Simulation summary

Task: estimate the DFT-PBEsol result for CaCuSi3 (#107).
Answer: energy of formation -0.3 eV per atom

Task: estimate the PET-OMat-S (machine-learned potential) result for Fe2CoPtNi2 (P4mm) (-2.4% biaxial strain in the (110) plane).
Answer: lowest optical phonon at the zone centre (negative if imaginary) 77.42 cm⁻¹

Q: What does r²SCAN+rVV10 shifted to the HSE06 gap give for SbSe3Y (#11)?
A: The calculated onset above band gap is 0.42 eV, the onset of direct absorption at 10 per μm is 2.54 eV, the direct absorption at 589 nm is 3.6 per μm and the efficiency of an ideal solar cell 0.5 μm thick by direct absorption is 19.4 %.

Q: What does DFT (r2SCAN) give for PdSn2Ti8 (#12)?
A: The nearest neighbours (Ti–Pd) is 2.61 Å, the nearest neighbours (Ti–Ti) is 2.69 Å and the nearest neighbours (Ti–Sn) is 2.85 Å.

Q: What does DFT (r2SCAN) give for BiCa5 (#65)?
A: The plasma frequency is 2.72 eV, the rms Fermi velocity is 4.01 ×10⁵ m/s, the resistivity times mean free path is 29.1 ×10⁻¹⁶ Ω m², the lowest plasma frequency is 2.28 eV, the highest plasma frequency is 3.10 eV and the resistivity times mean free path along best axis is 25.0 ×10⁻¹⁶ Ω m².

Q: What does r²SCAN shifted to the HSE06 gap give for copper(II) tantalate (#2)?
A: The refractive index at long wavelengths is 2.01, the electronic permittivity is 4.05, the refractive index at 589 nm is 2.05, the birefringence at long wavelengths is 0.248, the birefringence at 589 nm is 0.272 and the Abbe number is 33.

Q: What does r²SCAN+U give for lithium iron(II) chloride (#65)?
A: The hole mass (along c) is 7.4 m_e and the hole mass (along a) is 44 m_e.

Task: estimate the r²SCAN+rVV10 result for LiTl3Ga2I6 (C2/m).
Answer: calculated band gap 2.0 eV

Q: What does DFT-PBEsol give for AgCo7 (#42)?
A: The lattice constant a is 5.014 Å, the lattice constant b is 8.120 Å, the lattice constant c is 8.744 Å, the density is 9.709 g/cm³, the mean distance to the nearest neighbour is 2.445 Å and the shortest distance from Ag to its first shell of neighbours is 2.502 Å.

Q: What does DFT (r2SCAN) give for CuIrZn (#156)?
A: The permittivity at 633 nm (ε1) is -4.9 and the permittivity at 633 nm (ε2) is 31.

Task: estimate the DFT (r2SCAN) result for N2SSr4 (#63).
Answer: field gradient Vzz (N) -0.95 ×10²¹ V/m², field gradient's asymmetry (N) 0.47, quadrupole coupling size (N) 0.472 MHz, highest NQR line (N) 0.409 MHz, field gradient Vzz (S) -2.66 ×10²¹ V/m² and field gradient's asymmetry (S) 0.67

Task: estimate the DFT (r2SCAN) result for Sr2RhAg (P21/m).
Answer: elastic constant (C11) 57.7 GPa, elastic constant (C12) 32.8 GPa, elastic constant (C13) 22.5 GPa, elastic constant (C22) 60.2 GPa, elastic constant (C23) 28.9 GPa and elastic constant (C33) 59.3 GPa

Task: estimate the hybrid DFT (HSE06) result for a substitutional Ta impurity at the Hf site next to the Hf vacancy (TaHf–VHf) in ordered Hf0.5Zr0.5O2 (#7) (alloy in an ordered configuration) (remark: the host may rearrange around Ta_Hf–v_Hf(0); the host may rearrange around v_Hf(-1); v_Hf can rearrange into a lower defect).
Answer: binding energy (positive if they attract) (Ta_Hf(+1) + v_Hf(-1) → Ta_Hf–v_Hf(0)) 0.41 eV

Task: estimate the r²SCAN+rVV10 result for CsNaNbCl6 (P-31c).
Answer: energy above hull 72 meV/atom, cohesive energy 3.72 eV/atom and density 2.55 g/cm³

Task: estimate the DFT-PBEsol result for lanthanum niobate (#13).
Answer: lowest optical phonon at the zone centre (negative if imaginary) 111.1 cm⁻¹, mean electronic relative permittivity 5.006 and long-wavelength refractive index (mean over directions) 2.237
As measured, LaNbO4 (C2/c) has a refractive index of 2.087 (at 589 nm, least principal value).

Task: estimate the DFT (r2SCAN) result for In4Sn (C2/m).
Answer: permittivity at 633 nm (ε1) -42 and permittivity at 633 nm (ε2) 19

Q: What does DFT (r2SCAN) give for Ga10La3Ni (#47)?
A: The permittivity at 633 nm (ε1) is 1.8 and the permittivity at 633 nm (ε2) is 24.

Q: What does DFT (r2SCAN) give for C49-titanium disilicide?
A: The percent change of axes for 1 percent of volume (a) is 0.26, the percent change of axes for 1 percent of volume (b) is 0.53 and the percent change of axes for 1 percent of volume (c) is 0.21.

Task: estimate the DFT (r2SCAN) result for the V3W(221) surface (#225).
Answer: work function 4.1 eV

Task: estimate the r²SCAN + SOC result for C3Ce2Fe17 (#166).
Answer: magnetic anisotropy constant -0.53 MJ/m³, magnetic anisotropy energy -0.049 meV per magnetic atom and spin magnetisation 1.72 T

Q: What does r²SCAN with HSE06 band edges give for a substitutional Sn impurity at the In site (SnIn) in InLa3O6 (#36) (defect formation energy minimized over growth conditions)?
A: The formation energy with Fermi level at valence band top (charge +1) is -2.52 eV and the formation energy with Fermi level at valence band top (charge -1) is 3.97 eV.

Task: estimate the DFT (r2SCAN) result for H6LuNaRu (#216).
Answer: energy above hull 0.0 meV/atom, cohesive energy 3.42 eV/atom and density 6.21 g/cm³

Q: What does r²SCAN+rVV10 give for ordered Cs2Sn0.5Ge0.5S3 (#8)?
A: The mean Bader charge (Cs) is 0.82 e, the mean Bader charge (Sn) is 1.55 e, the mean Bader charge (Ge) is 1.40 e and the mean Bader charge (S) is -1.04 e.

Task: estimate the r²SCAN+rVV10 shifted to the HSE06 gap result for C11H9BrCl2O2 (#2).
Answer: refractive index at 589 nm (at 25° from a) 1.60, refractive index at 589 nm (at 40° from b) 1.95 and refractive index at 589 nm (at 33° from c) 2.21

Task: estimate the r²SCAN+D3(BJ) result for germanium diselenide (#122).
Answer: median energy of the optical transitions 5.027 eV

Q: What does DFT (r2SCAN) give for O6RhSr3Y (#167) (at T = 600 K)?
A: The lattice thermal conductivity (a) is 2.5 W/(m K), the lattice thermal conductivity (b) is 2.5 W/(m K) and the lattice thermal conductivity (c) is 4.4 W/(m K).

Task: estimate the r²SCAN+U result for BaFe4LuO7 (#4).
Answer: field gradient Vzz (Ba) -7.47 ×10²¹ V/m², field gradient's asymmetry (Ba) 0.37, quadrupole coupling size (Ba) 42.6 MHz, highest NQR line (Ba) 21.8 MHz, field gradient Vzz (Lu) 5.22 ×10²¹ V/m² and field gradient's asymmetry (Lu) 0.47

Q: What does DFT (r2SCAN) give for AlBaPt (#62)?
A: The states at the Fermi level per eV per atom of its element (Ba 5d) is 0.57, the states at the Fermi level per eV per atom of its element (Pt 5d) is 0.25 and the states at the Fermi level per eV per atom of its element (Al 3p) is 0.72.

Q: What does DFT (r2SCAN) give for AlCNb2 MAX phase (#194)?
A: The elastic constant (C11) is 327 GPa, the elastic constant (C12) is 106 GPa, the elastic constant (C13) is 123 GPa, the elastic constant (C33) is 311 GPa and the elastic constant (C44) is 147 GPa.

Task: estimate the DFT-PBEsol result for LaAg2Al2 (I4/mmm) (+3% uniaxial strain along [110], other dimensions held) (remark: without LO-TO splitting).
Answer: top optical phonon 328 cm⁻¹

Q: What does DFT (LDA) give for arsenic (#221)?
A: The volume is 19 Å³ per atom.
Experiment gives As (R-3m) a volume of 21.53 Å³/atom (diffraction).

Task: estimate the r²SCAN+U result for manganese(IV) selenite (#14).
Answer: highest phonon frequency 829 cm-1, mean phonon frequency 401 cm-1, Debye temperature of the mean phonon frequency 768 K, widest phonon gap 56 cm-1, zero point energy 74.5 meV/atom and isochoric specific heat at 298 K 0.524 J/(g K)